We ran DFT-PBEsol on CsCl-type ScCu and found that its λ$_e$-ph is 0.422 and its electron mean free path at 300 K is 4.642 nm.

We ran DFT (r2SCAN) on rock-salt LaTe (space group Fm-3m) and found that its λ$_e$-ph is 0.504 and its electron mean free path at 300 K is 4.846 nm.

When fcc Ag is calculated with DFT-PBEsol, the λ$_e$-ph is 0.122 and the electron mean free path at 300 K is 52.61 nm. Experiment gives Ag (Fm-3m) an electron–phonon coupling constant of 0.1 (empirical, from tunnelling, Tc and specific heat).

We ran DFT-PBEsol on CsCl-type PdCa (space group Pm$\bar{3}$m, no. 221) and found that its λ$_e$-ph is 0.142 and its electron mean free path at 300 K is 21.29 nm.

We ran DFT-PBEsol on 3R-CaSi$_2$ (+1.2% uniaxial strain along [11-20]) (remark: doubtful: the k-mesh, or the interpolation on it, may be too coarse) and found that its λ$_e$-ph is 0.174.

We ran DFT-PBEsol on C54 TiSi$_2$ (space group Fddd, no. 70) (-1.5% uniaxial strain along [010]) and found that its λ$_e$-ph is 0.263 and its electron mean free path at 300 K is 12.87 nm.

When AuCu3-type ScIn3 (space group Pm-3m) is calculated with DFT-PBEsol (remark: doubtful), the λ$_e$-ph is 0.510.

We ran DFT-PBEsol on Nb3Sb (space group Pm-3n) and found that its λ$_e$-ph is 0.316 and its electron mean free path at 300 K is 5.940 nm. Experimentally, it has an electron–phonon coupling constant of 0.3 (polycrystal, by McMillan's formula, McMillan equation).